Q: What does DFT (r2SCAN) give for Ba2MgSbO6 (space group Fm-3m)?
A: The electronic density of states near the Fermi level (within about 0.2 eV) is 0.768 states/eV per atom.

Q: What does DFT-LDA give for Au3InSn2 (space group P6/mmm)?
A: The electronic density of states near the Fermi level (within about 0.2 eV) is 0.452 states/eV per atom.

Task: estimate the rev-vdW-DF2 result for GeSi4C (space group Imm2) (+2.4% uniaxial strain along [010]).
Answer: electronic density of states near the Fermi level (within about 0.2 eV) 0.029 states/eV per atom

Task: estimate the rev-vdW-DF2 result for TaSn2SSe5 (space group P3m1) (-2.25% (0001) biaxial strain).
Answer: electronic density of states near the Fermi level (within about 0.2 eV) 0.265 states/eV per atom, E_strain 11.03 meV per atom and mean in-plane normal stress in the tension-positive convention -3.373 GPa

Task: estimate the DFT (PBEsol) result for Cs4TlBi3 (space group Pmm2).
Answer: electronic density of states near the Fermi level (within about 0.2 eV) 0.337 states/eV per atom

Task: estimate the hybrid DFT (HSE06) result for ZnTi2Mo (space group P4/mmm).
Answer: electronic density of states near the Fermi level (within about 0.2 eV) 0.684 states/eV per atom and Fermi velocity averaged over the Fermi surface 4.044 10⁵ m/s

Task: estimate the DFT (r2SCAN) result for In3AlSb2As2 (space group R3m).
Answer: electronic density of states near the Fermi level (within about 0.2 eV) 0.027 states/eV per atom

Q: What does M11-L give for V2MoSi2 (space group P4/mbm)?
A: The electronic density of states near the Fermi level (within about 0.2 eV) is 0.729 states/eV per atom.

Task: estimate the HISS result for Ta8In (space group I4/mmm).
Answer: electronic density of states near the Fermi level (within about 0.2 eV) 0.711 states/eV per atom

Q: What does r2SCAN+SOC give for Hf5Zr2N2 (space group C2/m)?
A: The electronic density of states near the Fermi level (within about 0.2 eV) is 0.835 states/eV per atom.

Q: What does SCAN give for TaCo (space group P4/mmm) (with the lattice vectors of TaPd)?
A: The electronic density of states near the Fermi level (within about 0.2 eV) is 1.023 states/eV per atom, the Fermi velocity averaged over the Fermi surface is 4.331 10⁵ m/s, the spin polarization ratio near the Fermi energy is -19.19 % and the maximum spin magnetic moment on a single atom is 1.502 μB.

Q: What does AM05 give for D019 Fe3Ga?
A: The electronic density of states near the Fermi level (within about 0.2 eV) is 0.644 states/eV per atom, the spin polarization ratio near the Fermi energy is -9.80 % and the maximum spin magnetic moment on a single atom is 2.193 μB.
Measurements on Fe3Ga (Fm-3m) find an ordered moment of 2.5 μB (for Fe).

Q: What does MS1 give for Ba2ZnCu (space group P4/mmm) (with the lattice vectors of Ba2AuCu)?
A: The electronic density of states near the Fermi level (within about 0.2 eV) is 1.096 states/eV per atom.

Task: estimate the hybrid DFT (HSE06) result for Al2B2N3As (space group P3m1).
Answer: electronic density of states near the Fermi level (within about 0.2 eV) 0.095 states/eV per atom

Q: What does hybrid DFT (HSE06) give for Cu2RhCo4Ni (space group P4/mmm) (with the lattice vectors of Ir2RhCo4Ni)?
A: The electronic density of states near the Fermi level (within about 0.2 eV) is 0.338 states/eV per atom, the spin polarization ratio near the Fermi energy is -33.29 % and the maximum spin magnetic moment on a single atom is 2.190 μB.

Task: estimate the rVV10 result for Ge3S2Se4 (space group P3m1).
Answer: electronic density of states near the Fermi level (within about 0.2 eV) 0.289 states/eV per atom, Hill shear modulus 16.26 GPa, isotropic Young's modulus in the Voigt–Reuss–Hill (VRH) scheme 42.75 GPa, second-order elastic constant C11 102.7 GPa, second-order elastic constant C12 42.91 GPa and second-order elastic constant C13 21.01 GPa